{"compound": "Li5Ce5Si4N12", "space_group": "P-4b2", "method": "DFT (r2SCAN)", "magnetic moment per atom [Bohr magnetons per atom]": 0.19}
{"compound": "Sr2ZnAs2", "space_group": "Ibam", "method": "r2SCAN+rVV10", "electron DOS effective mass [m_e]": 0.71, "conduction band effective density of states Nc at 300 K [cm⁻³]": 1.5e+19, "energy distance from the lowest conduction band to the next [eV]": 0.29, "effective mass of a hole (m*h) [m_e]": 0.63, "valence band DOS mass [m_e]": 0.86, "effective valence band density of states (300 K) [cm⁻³]": 2e+19}
{"compound": "ordered Mg0.5Cd0.5Sb2", "space_group": "F222", "system": "temperature: 900, bands: hse06, carriers: electrons, doping: 19", "method": "r2SCAN's bands fitted to HSE06's (with spin-orbit coupling)", "Eg of the adopted band structure in HSE06 with spin-orbit interaction [eV]": 0.94}
{"compound": "Y4GeTe4", "space_group": "C2/m", "system": "V_Y, lattice site 4i, frac. coords [0.41, 0, 0.09]", "method": "r2SCAN+rVV10 with HSE06 band edges", "remark": "further charges may be stable", "number of unpaired electrons per defect of charge +1": 0.00, "number of unpaired electrons per defect of charge -2": 1}
{"compound": "BaSi2 (barium silicide)", "space_group": "P6/mmm", "method": "DFT (r2SCAN)", "lowest ω_opt(Γ) (< 0 if imaginary) [cm⁻¹]": -90.74}
{"compound": "ScB4As5", "space_group": "I-4", "method": "PET-MAD-S 1.6+D3(BJ) (machine-learned potential)", "bulk modulus B [GPa]": 103}
{"compound": "MoGa3", "space_group": "C2/m", "method": "DFT (r2SCAN)", "N_4d(EF) of Mo in states/(eV·Mo atom)": 0.091, "N_4s(EF) of Ga in states/(eV·Ga atom)": 0.001, "N_4p(EF) of Ga in states/(eV·Ga atom)": 0.006}
{"compound": "Sc4Co2Pt", "space_group": "R-3m", "method": "DFT (r2SCAN)", "N_3d(EF) of Sc in states/(eV·Sc atom)": 0.51, "N_3d(EF) of Co in states/(eV·Co atom)": 0.29, "N_5d(EF) of Pt in states/(eV·Pt atom)": 0.058}
{"compound": "Co", "space_group": "P4132", "system": "-3.6% biaxial strain in the (001) plane", "method": "MACE-MPA-0 (machine-learned potential)", "average volume per atom [A^3/atom]": 10.7, "experiment": "unstrained Co (Fm-3m): volume = 11.13 Å³/atom (291 K, diffraction)"}
{"compound": "CuZnF5", "space_group": "C2/c", "method": "DFT (r2SCAN)", "effective mass mn* for electrons 3° away from the c axis [m_e]": 1.7, "electron mass in a direction 3° away from the perpendicular to the b–c plane [m_e]": 7.9, "electron effective mass along b [m_e]": 12}
{"compound": "RbNiTc2O8", "space_group": "C2/m", "method": "r2SCAN+U", "nickel site moment [μB]": 1.61, "technetium site moment [μB]": -0.18}
{"compound": "ordered Ta0.8Nb0.2Rh", "space_group": "P4/mmm", "method": "DFT (r2SCAN)", "theoretical band gap with SOC [eV]": 0.00}
{"compound": "Sc5MgZr4", "space_group": "P4/mmm", "method": "DFT (r2SCAN)", "average volume per atom [A^3/atom]": 23.8}
{"compound": "Co(SO4)2", "space_group": "C2/m", "method": "r2SCAN+U+rVV10", "C11 [GPa]": 18.7, "C12 [GPa]": 15.1, "C13 [GPa]": 6.7, "C22 [GPa]": 19.3, "C23 [GPa]": 11.1, "C33 [GPa]": 166}
{"compound": "Cr4As3P", "space_group": "Pmm2", "method": "DFT (r2SCAN)", "intraband plasma frequency [eV]": 2.19, "root-mean-square Fermi velocity [×10⁵ m/s]": 2.98, "interconnect figure of merit ρλ [×10⁻¹⁶ Ω m²]": 37.8, "minimum unscreened plasma frequency [eV]": 1.90, "max. plasma freq. [eV]": 2.63, "product of resistivity and electron mean free path along the most favourable axis [×10⁻¹⁶ Ω m²]": 26.7}
{"compound": "SrPd2Au", "space_group": "R-3m", "method": "DFT (r2SCAN)", "principal component of the electric field gradient at the palladium site [×10²¹ V/m²]": -9.97, "η of the EFG at Pd": 0.53, "Pd quadrupolar coupling constant CQ (absolute value) [MHz]": 159, "highest NQR transition frequency for Pd [MHz]": 45.5}
{"compound": "C12H14BrNO2", "space_group": "P21", "method": "r2SCAN+rVV10 shifted to the HSE06 gap", "long-wavelength index of refraction": 1.73, "high-frequency dielectric constant": 2.99, "index of refraction at 589 nm": 1.76, "long-wavelength birefringence": 0.247, "optical birefringence at 589 nm": 0.282, "V-number": 27}
{"compound": "Cs3Y3PuO8", "space_group": "R-3m", "method": "DFT (r2SCAN)", "magnetization [T]": 0.16}
{"compound": "Ba2HoNbO6 (barium holmium niobate)", "space_group": "Fm-3m", "system": "hole-type charge carriers", "method": "r2SCAN+SOC", "Seebeck coefficient (1e+18 cm⁻³ doping, 900 K) [uV/K]": 858, "Seebeck coefficient (1e+19 cm⁻³ doping, 900 K) [uV/K]": 660, "Seebeck coefficient (1e+20 cm⁻³ doping, 900 K) [uV/K]": 462, "Seebeck coefficient (1e+21 cm⁻³ doping, 900 K) [uV/K]": 264}
{"compound": "Ti4Pt4Sn3Si", "space_group": "P-43m", "method": "DFT-LDA", "CBM effective mass [m_e]": 0.66}
{"compound": "C2H8CaO6P2", "space_group": "C2/c", "method": "r2SCAN+rVV10", "distance to the convex hull [meV atom⁻¹]": 22, "E_coh per atom [eV per atom]": 4.61, "volumetric mass density [g/cm3]": 2.01}
{"compound": "corundum-type dititanium trioxide", "space_group": "R-3c", "method": "vdW-DF-cx", "bulk modulus B [GPa]": 229, "experiment": "bulk modulus = 206 GPa (powder, synchrotron X-ray diffraction in a diamond anvil cell)"}
{"compound": "Ba6BiP3", "space_group": "P21/m", "method": "r2SCAN+rVV10 shifted to the HSE06 gap", "long-wavelength index of refraction": 2.83, "high-frequency dielectric constant": 8.00, "index of refraction at 589 nm": 3.41, "long-wavelength birefringence": 0.047, "optical birefringence at 589 nm": 0.627, "E_onset (direct absorption, α = 1/μm) [eV]": 1.01}
{"compound": "(011)-oriented LaCo5 surface", "space_group": "Imma", "system": "a half layer of Co termination above La", "method": "DFT (r2SCAN)", "mean of the two principal surface stresses (tension positive) [N/m]": 2.0}